DFT results

[r2SCAN] Au1 Cu1 La4 (space group Pnma, orthorhombic): formation energy from the elements = -0.3 eV atom⁻¹
[r2SCAN] Au1 Ca4 Pd3 (space group P4/mmm, tetragonal): formation energy from the elements = -0.7 eV atom⁻¹
[r2SCAN] Ga1 Ge1 Nb3 (space group Pmc21, orthorhombic): formation energy from the elements = -0.5 eV atom⁻¹
[r2SCAN+rVV10] CClF3 (space group R3m): formation energy from the elements = -1.6 eV atom⁻¹
[r2SCAN] Cs1 H5 N2 (space group Pnma, orthorhombic): formation energy from the elements = -0.4 eV atom⁻¹
[r2SCAN] Ba3 O4 Sr1 (space group Pm-3m, cubic): formation energy from the elements = -2.8 eV atom⁻¹
[r2SCAN] Ga3 Hf2 Zn3 (space group Pmmm, orthorhombic): formation energy from the elements = -0.4 eV atom⁻¹
[r2SCAN+U+rVV10] Ce1 Cl6 K1 V1 (space group P-31c, trigonal): formation energy from the elements = -2.2 eV atom⁻¹
[r2SCAN+rVV10] N1 Sr3 Zn1 (space group Pm-3m, cubic): formation energy from the elements = -0.4 eV atom⁻¹
[r2SCAN] Ag1 Ba1 Zn2 (space group Pmmn, orthorhombic): formation energy from the elements = -0.2 eV atom⁻¹
[r2SCANh] C1 Ge7 O32 Sr16 (space group P1, triclinic): formation energy from the elements = -2.7 eV atom⁻¹
[r2SCAN+rVV10] Br6 Li1 Na5 (space group C2/m, monoclinic): formation energy from the elements = -1.8 eV atom⁻¹
[r2SCAN] Ag2 Cr2 Ni1 S6 (space group C2/m, monoclinic): formation energy from the elements = -0.6 eV atom⁻¹
[r2SCAN] Sb4 Ta1 V1 (space group Cm, monoclinic): formation energy from the elements = -0.1 eV atom⁻¹
[r2SCAN] H6 Ir1 K1 Rb2 (space group Fm-3m, cubic): formation energy from the elements = -0.5 eV atom⁻¹
[r2SCAN] Ag1 Bi1 F4 (space group Pmn21, orthorhombic) (remark: doubtful: it includes the strain energy of another functional's geometry): formation energy from the elements = -2.2 eV atom⁻¹
[r2SCAN+U+rVV10] Br6 Cs1 Ni1 Tl1 (space group P312, trigonal): formation energy from the elements = -0.9 eV atom⁻¹
[revPBE] B2 ScPd: formation energy from the elements = -0.9 eV atom⁻¹ [experiment: formation enthalpy -179 kJ/mol]
[r2SCAN] LaIrSiN (space group P4/nmm): formation energy from the elements = -1.4 eV atom⁻¹
[r2SCAN] Co4 Ge13 Sm3 (space group Pm-3n, cubic): formation energy from the elements = -0.3 eV atom⁻¹
[r2SCAN] Co5 Cu1 (space group P-6m2, hexagonal) (remark: doubtful: it includes the strain energy of another functional's geometry): formation energy from the elements = 0.1 eV atom⁻¹
[r2SCAN+rVV10] Bi1 Mg1 O6 Sb1 (space group P321, trigonal): formation energy from the elements = -1.7 eV atom⁻¹
[r2SCAN] Al1 Ca1 Ga2 Pt1 (space group Imm2, orthorhombic): formation energy from the elements = -0.8 eV atom⁻¹
[r2SCAN+rVV10] Se2 Sn1 Zn1 (space group R3m, rhombohedral): formation energy from the elements = -0.5 eV atom⁻¹
[LDA] Cu1 Hf1 Pt2 (space group Pmmn, orthorhombic) (remark: doubtful: it includes the strain energy of another functional's geometry): formation energy from the elements = -0.9 eV atom⁻¹
[r2SCAN] Cs1 F6 Hg1 Sc1 (space group P312, trigonal): formation energy from the elements = -3.1 eV atom⁻¹
[r2SCAN] SnCN2 (space group P63/mmc): formation energy from the elements = 0.3 eV atom⁻¹
[r2SCAN+rVV10] Al3H7S (space group P3m1): formation energy from the elements = -0.2 eV atom⁻¹
[r2SCAN] K2RaTa2O7 (space group I4/mmm): formation energy from the elements = -2.9 eV atom⁻¹
[PBEsol] Nb1 Sn3 (space group P42/mnm, tetragonal): formation energy from the elements = -0.1 eV atom⁻¹
[r2SCAN+rVV10] Sn2Se3S (space group C2) (remark: doubtful: it relaxed to a cell whose proportions differ from the given one's by over 8%): formation energy from the elements = -0.4 eV atom⁻¹
[r2SCAN] Fe6 Ni5 Pd1 (space group Cmmm, orthorhombic): formation energy from the elements = -0.1 eV atom⁻¹